Computed values

compound & symmetry & system & functional & remark & magnetic moment [Bohr magnetons per atom] & lab value \\
\hline
monoclinic Hg3 Mn2 Se2 Te3 & C2/m & - & GGA-PBEsol & - & 0.55 & - \\
hexagonal Co3 Ti5 & P6₃/mcm & - & r2SCAN meta-GGA & - & 0.10 & - \\
hexagonal Mg2 Ni3 Rh1 & P6₃/mmc & - & r2SCAN meta-GGA & - & 0.25 & - \\
tetragonal Co2 Cu2 Pd1 Pt1 & P-4m2 & - & BEEF-vdW & - & 0.73 & - \\
RbLiO2 & Cmme & - & r2SCAN meta-GGA & - & 0.00 & - \\
orthorhombic O7 S1 Ti2 & Cccm & - & r2SCAN meta-GGA & - & 0.00 & - \\
Ni2MnIrO8 & Cmmm & - & r2SCAN+U & - & 0.12 & - \\
triclinic Br4 Cs1 Hg2 & P1 & - & r2SCAN+rVV10 & - & 0.00 & - \\
cubic Ga3 Y1 & Pm-3m & - & DFT-LDA & - & 0.00 & - \\
V3Se4S2 & P-6m2 & - & r2SCAN+rVV10 & - & 0.00 & - \\
CuCr4VS8 & Pmma & - & r2SCAN meta-GGA & - & 1.00 & - \\
orthorhombic Al1 Cr5 & Cmmm & (010) surface plane, film thickness 12.1 Å & BLYP & doubtful & 0.40 & - \\
Cs2MgVF6 & Fm-3m & - & r2SCAN+U & - & 0.30 & - \\
MnCo3 & R-3m & - & HSE06 hybrid DFT & - & 2.50 & Co0.75Mn0.25 (alloy, Fm-3m): saturation moment per atom = 0.5 μB (magnetisation) \\
BaScCo4P4 & P4/mmm & - & r2SCAN meta-GGA & - & 0.26 & - \\
trigonal Al2 Si2 Y1 & P-3m1 & - & r2SCAN meta-GGA & - & 0.00 & - \\